{"formula": "BaCu4Ga4", "sg": "I4/m", "xc": "r²SCAN", "V/N [Å3/atom]": 18.1}
{"formula": "ordered CaPdAlSi0.5Ge0.5", "sg": "Pm", "case": "1 + 1 superlattice", "xc": "GGA-PBEsol", "V/N [Å3/atom]": 20.2}
{"formula": "Al2HfN2", "sg": "C2/m", "xc": "r²SCAN+D3(BJ)", "V/N [Å3/atom]": 11.3}
{"formula": "hexagonal perovskite Ba5Ta4O15", "xc": "r²SCAN+D3", "V/N [Å3/atom]": 14.2, "observed": "volume = 14.23 Å³/atom (diffraction)"}
{"formula": "BeCu2Br2Cl2", "sg": "Fmm2", "xc": "PET-OMat-S+D3(BJ) (machine-learned potential)", "V/N [Å3/atom]": 21.0}
{"formula": "LiNCO", "sg": "Cmcm", "xc": "r²SCAN", "V/N [Å3/atom]": 10.8}
{"formula": "CaZn2N2", "sg": "P-3m1", "xc": "revTPSS", "V/N [Å3/atom]": 12.3}
{"formula": "HfTe6Cl6", "sg": "Pbcm", "xc": "r²SCAN+rVV10", "V/N [Å3/atom]": 30.3, "observed": "volume = 30.30 Å³/atom (diffraction)"}
{"formula": "ordered TlI0.2Cl0.8", "sg": "C2/m", "xc": "r²SCAN+rVV10", "V/N [Å3/atom]": 33.4}
{"formula": "SrIr2Zn", "sg": "R-3m", "xc": "GGA-PBEsol", "V/N [Å3/atom]": 22.4}
{"formula": "LaHBrI", "sg": "P63mc", "xc": "PET-MAD-S 1.6+D3(BJ) (machine-learned potential)", "V/N [Å3/atom]": 27.6}
{"formula": "SrPtZn2", "sg": "R-3m", "xc": "r²SCAN", "V/N [Å3/atom]": 22.0}
{"formula": "Ga5AlAs2Sb4", "sg": "C2", "xc": "GGA-PBEsol", "V/N [Å3/atom]": 26.6}
{"formula": "AuPd", "sg": "Pmmn", "xc": "PET-OMAD-S (machine-learned potential)", "V/N [Å3/atom]": 15.7}
{"formula": "A15 Cr3Rh", "sg": "Pm-3n", "xc": "r²SCAN-L", "V/N [Å3/atom]": 12.2}
{"formula": "Na2SnICl3", "sg": "Amm2", "xc": "PET-OMat-S (machine-learned potential)", "V/N [Å3/atom]": 30.4}
{"formula": "Ca5PtGa2", "sg": "I4/mcm", "xc": "r²SCAN", "V/N [Å3/atom]": 27.3}
{"formula": "Fr2NaEuCl6", "sg": "Fm-3m", "xc": "r²SCAN+rVV10", "V/N [Å3/atom]": 31.3}
{"formula": "Ba6ZrSe5S3", "sg": "Fmm2", "xc": "PET-OMAD-S+D3(BJ) (machine-learned potential)", "V/N [Å3/atom]": 33.1}
{"formula": "post-perovskite ferric oxide", "sg": "Cmcm", "xc": "r²SCAN+U", "V/N [Å3/atom]": 9.6, "observed": "Fe2O3 (R-3c): volume = 10.04 Å³/atom (diffraction)"}
{"formula": "Pb4SnTe5", "sg": "R-3m", "xc": "GGA-PBEsol", "V/N [Å3/atom]": 33.0}
{"formula": "BaAlIn2Ge", "sg": "Imm2", "xc": "PET-OMat-S (machine-learned potential)", "V/N [Å3/atom]": 27.8}
{"formula": "TaV2ZnC2", "sg": "P63/mmc", "xc": "r²SCAN", "V/N [Å3/atom]": 11.8}
{"formula": "V6NiZn", "sg": "Pm-3", "xc": "r²SCAN", "V/N [Å3/atom]": 13.0}